Laboratory data

composition, source, cell volume
"Yb(NH2)2 (tetragonal, I41/amd, Z = 4)", measured, "281 Å³, or 10.03 Å³ per atom"
"Ba5P4 (Pnma, Z = 4, diffraction)", measured, "1155 Å³, or 32.10 Å³ per atom"
"PrPt5 (P6/mmm, 6 atoms per cell, quoted from Pearson's handbooks)", measured, "108.8 Å³, or 18.14 Å³ per atom"
"PbO (red, tetragonal, P4/nmm, Z = 2, 300 K)", measured, "79.37 Å³, or 19.84 Å³ per atom"